Calculated properties

## Li2PtF6 (P42/mnm), p-type conduction
HSE06 + SOC results
remark: The holes are so heavy that they may hop rather than move in bands, which the calculation assumes
Seebeck coefficient at 300 K (doping 1e+18 per cm³): 848 μV/K
Seebeck coefficient at 300 K (doping 1e+19 per cm³): 649 μV/K
Seebeck coefficient at 300 K (doping 1e+20 per cm³): 451 μV/K
Seebeck coefficient at 300 K (doping 1e+21 per cm³): 250 μV/K

## BiMnSe2Br (Pnma)
HSE06 results
calculated least direct gap: 2.45 eV
calculated band gap with spin-orbit coupling: 1.60 eV

## Ba2Fe2O5 (Imma)
r2SCAN+U results
net moment: 0.00 μB per atom

## Sr2LaTaO6 (C2/m), on the lattice of Ba2LaTaO6
HSE06+BSE results
remark: doubtful
binding energy of the lowest direct exciton: 0.748 eV
energy of the lowest bright exciton: 4.769 eV
refractive index at 589 nm with excitons: 2.135

## Ti16OsCu5Te2 (P1)
HSE06+D3 results
energy of formation: -0.26 eV per atom

## MgRuTaO6 (P42nm)
r²SCAN results
electron density of states mass: 2.9 m_e
effective density of conduction states at 300 K: 1.2e+20 per cm³
distance to the next conduction band of its spin: 0.06 eV
hole mass: 3.3 m_e
hole density of states mass: 7.4 m_e
effective density of valence states at 300 K: 5e+20 per cm³

## BaV2TeO8 (P21/c), Te(Ba) defect
r2SCAN with HSE06 band edges results
remark: From another starting structure this defect rearranged the whole cell, so a lower form exists, its energies are upper limits, and its levels may be wrong
zero phonon line (hole capture at charge +1): 2.04 eV
relaxation energy (hole capture at charge +1): 0.84 eV
mean phonon energy (hole capture at charge +1): 75 meV
lower bound on the Huang Rhys factor (hole capture at charge +1): 11.3
classical barrier to nonradiative capture (hole capture at charge +1): 0.43 eV
emission peak if radiative (hole capture at charge +1): 1.20 eV

## Ba2Zn3Al5 (P-4m2)
r²SCAN results
unscreened plasma energy of free electrons: 4.44 eV
least unscreened plasma energy over polarisations: 3.65 eV
lowest plasmon: 11.47 eV
plasmonic quality −ε1/ε2 at 633 nm: 0.13
sunlight absorbed by an opaque piece: 39 %
daylight through a 10 nm film: 20 %

## LiPrIn2 (Cmcm)
r2SCAN+rVV10 results
shear modulus: 30 GPa
Young's modulus: 76 GPa

## MnAlCl6 (C2)
r2SCAN+U+rVV10 results
mean spins with what they induce (Mn): 4 μB

## Sc3NiPd2 (P-3m1)
r²SCAN results
absorption of a small sphere in water (400 to 700 nm): 27 μm²/μm³
absorption of a small sphere in water (700 to 1350 nm): 8.0 μm²/μm³

## AgSnO(AsO4) (C2/c), Ag 3d, reference: silver, in space group 225
r²SCAN results
binding energy from the valence band top: 366.62 eV
binding energy shift: -1.68 eV
initial state part of the shift: -3.68 eV
screening part of the shift: 2.00 eV

## Zr5TaRu4 (P4/mmm)
r²SCAN results
shear modulus: 82.3 GPa
Young's modulus: 214 GPa
Poisson ratio: 0.30
density: 9.64 g/cm³
hydrostatic bulk modulus: 178 GPa
universal anisotropy index: 0.19

## Ba2Cu2NiF12 (P-1)
r2SCAN+U shifted to the HSE06 gap results
refractive index at long wavelengths: 1.90
electronic permittivity: 3.59
refractive index at 589 nm: 1.41
birefringence at long wavelengths: 0.284
birefringence at 589 nm: 0.778
onset of direct absorption at 1 per μm: 1.54 eV

## PoSe2 (C2/m)
strained cells' levels (r2SCAN, without spin-orbit coupling) results
holes' deformation potential: 2.9 eV

## RbGeSbBr6 (P312), (11-20) surface, 7.2 Å film
sX-LDA results
calculated smallest direct gap: 3.078 eV

## Hg2ReF6 (P-31m)
r2SCAN+rVV10 results
states at the Fermi level per eV per atom of its element (Hg 5d): 0.008
states at the Fermi level per eV per atom of its element (Re 5d): 1.82
states at the Fermi level per eV per atom of its element (F 2p): 0.19

## half-Heusler YPdSb
r²SCAN results
shear modulus: 48 GPa
Young's modulus: 123 GPa

## C6H15NO8 (P21), (100) surface, ending in H (out of HO) over H, O (out of HO) and H, from the bulk band edges
HSE06 results
surface ionization energy: 7.42 eV

## L12 VRh3
MS1 results
volume: 13.4 Å³ per atom
measured: volume = 13.66 Å³/atom (diffraction)

## K2Bi2US6 (C2/m)
r2SCAN+rVV10 results
sizes of spin moments (with spin-orbit coupling, U): 1.77 μB

## Sr6SbP3 (P21/m)
r2SCAN+rVV10 and r2SCAN results
mean longitudinal polar phonon: 27 meV

## CaAgZnIn (F-43m)
r²SCAN results
absorption of a small sphere in water (400 to 700 nm): 18 μm²/μm³
absorption of a small sphere in water (700 to 1350 nm): 3.4 μm²/μm³

## MoNi3 (Pmmn)
r²SCAN results
rms displacement along one axis at 0 K (Mo): 0.032 Å
rms displacement along one axis at 0 K (Ni): 0.039 Å

## SbAs3Se6 (P21/m), As(i) defect
r2SCAN+rVV10 with HSE06 band edges results
remark: further charges may be stable
unpaired electrons (charge +3): 0.00
unpaired electrons (charge +2): 1
unpaired electrons (charge +1): 0.00

## Y3ScS6 (R-3)
HSE06 results
calculated least direct gap: 3.55 eV
calculated band gap with spin-orbit coupling: 3.47 eV

## RbLiTlF5 (C2/c)
r2SCAN shifted to the HSE06 gap results
refractive index at long wavelengths: 1.47
electronic permittivity: 2.16
refractive index at 589 nm: 1.48
birefringence at long wavelengths: 0.022
birefringence at 589 nm: 0.023
Abbe number: 49

## NaHg2O2I (P6222)
r²SCAN results
isochoric specific heat at 298 K: 0.228 J/(g K)

## Co5Al (P-62m)
r²SCAN results
energy of formation: -0.07 eV per atom

## ordered In0.2Ga0.2Al0.6Sb (Imm2)
r²SCAN results
volume: 30.4 Å³ per atom

## Cr4RuIr3 (I4/mmm)
r²SCAN results
states at the Fermi level per eV per atom of its element (Cr 3d): 1.14
states at the Fermi level per eV per atom of its element (Ru 4d): 1.13
states at the Fermi level per eV per atom of its element (Ir 5d): 0.81

## NiInSb (F-43m)
LDA results
volume: 19.1 Å³ per atom